When glassy Zr$_{50}$Ti$_{31}$Al$_{19}$ is calculated with DFT (r2SCAN) (remark: a learned potential made the glass), the states at Fermi level is 1.1 per eV per atom and the bare Sommerfeld coefficient is 3.1 ×10⁻⁴ k_B/K per atom.

When the strontium cobalt oxide SrCoO$_{3}$ (space group No. 166) is calculated with r²SCAN+U, the states at Fermi level is 0.24 per eV per atom, the unenhanced Sommerfeld coefficient is 2.85 mJ/(mol K²) and the density is 5.76 g/cm³. In the lab, SrCoO3 (Pm-3m) shows a Sommerfeld coefficient of 45.7 mJ/(mol K²) (from the heat capacity, on a polycrystal). In the lab, SrCoO3 (perovskite, Pm-3m) shows a density of 5.605 g/cm³ (from unit-cell volume).

When Ti$_{42}$N$_{36}$Zr$_{22}$ glass is calculated with DFT (r2SCAN) (remark: a learned potential made the glass), the states at Fermi level is 0.59 per eV per atom and the bare Sommerfeld coefficient is 1.7 ×10⁻⁴ k_B/K per atom.

We ran DFT (r2SCAN) on glassy Cu$_{90}$Hf$_{10}$ (remark: a learned potential made the glass; some cells are partly ordered) and found that its states at Fermi level is 0.41 per eV per atom and its bare Sommerfeld coefficient is 1.15 ×10⁻⁴ k_B/K per atom.

When Eu3Mn2CmO8 (space group Amm2) is calculated with r²SCAN+U, the states at Fermi level is 0.89 per eV per atom, the unenhanced Sommerfeld coefficient is 2.53 ×10⁻⁴ k_B/K per atom, the density is 8.60 g/cm³, the net moment is 18.41 μB per formula unit and the formation energy with spin-orbit coupling is -2.949 eV/atom.

We ran DFT (r2SCAN) on amorphous Ni52W36N12 (remark: a learned potential made the glass) and found that its states at Fermi level is 0.72 per eV per atom and its bare Sommerfeld coefficient is 2.0 ×10⁻⁴ k_B/K per atom.

When glassy Ni$_{50}$Ti$_{50}$ is calculated with DFT (r2SCAN) (remark: a learned potential made the glass), the states at Fermi level is 0.87 per eV per atom and the bare Sommerfeld coefficient is 2.5 ×10⁻⁴ k_B/K per atom.

When glassy Ni$_{64}$Ir$_{18}$P$_{18}$ is calculated with DFT (r2SCAN) (remark: a learned potential made the glass), the states at Fermi level is 0.94 per eV per atom and the bare Sommerfeld coefficient is 2.6 ×10⁻⁴ k_B/K per atom.

When glassy Mo$_{50}$Ni$_{50}$ is calculated with DFT (r2SCAN) (remark: a learned potential made the glass; some cells are partly ordered), the states at Fermi level is 0.94 per eV per atom and the bare Sommerfeld coefficient is 2.6 ×10⁻⁴ k_B/K per atom.

When glassy Zr$_{51}$Ca$_{28}$Ti$_{16}$P$_{5}$ is calculated with DFT (r2SCAN) (remark: a learned potential made the glass; the alloy has partly unmixed), the states at Fermi level is 1.1 per eV per atom and the bare Sommerfeld coefficient is 3.0 ×10⁻⁴ k_B/K per atom.

We ran DFT (r2SCAN) on glassy Zr$_{67}$W$_{28}$Si$_{5}$ (remark: a learned potential made the glass) and found that its states at Fermi level is 0.96 per eV per atom and its bare Sommerfeld coefficient is 2.8 ×10⁻⁴ k_B/K per atom.

We ran DFT (r2SCAN) on glassy Mo$_{50}$Nb$_{32}$Ni$_{18}$ (remark: a learned potential made the glass; some cells are partly ordered) and found that its states at Fermi level is 0.88 per eV per atom and its bare Sommerfeld coefficient is 2.5 ×10⁻⁴ k_B/K per atom.

When glassy Zr$_{54}$Cu$_{46}$ is calculated with DFT (r2SCAN) (remark: a learned potential made the glass), the states at Fermi level is 0.83 per eV per atom and the bare Sommerfeld coefficient is 2.4 ×10⁻⁴ k_B/K per atom.

When antiperovskite Sm$_{3}$TlC is calculated with DFT (r2SCAN) (remark: 4f levels left out), the states at Fermi level is 0.18 per eV per atom, the unenhanced Sommerfeld coefficient is 2.15 mJ/(mol K²), the density is 8.66 g/cm³ and the states at Fermi level with spin-orbit coupling is 0.23 per eV per atom.

When glassy W$_{62}$Zn$_{38}$ is calculated with DFT (r2SCAN) (remark: a learned potential made the glass; some cells are partly ordered), the states at Fermi level is 0.49 per eV per atom and the bare Sommerfeld coefficient is 1.4 ×10⁻⁴ k_B/K per atom.

When glassy W$_{61}$Si$_{39}$ is calculated with DFT (r2SCAN) (remark: a learned potential made the glass), the states at Fermi level is 0.49 per eV per atom and the bare Sommerfeld coefficient is 1.4 ×10⁻⁴ k_B/K per atom.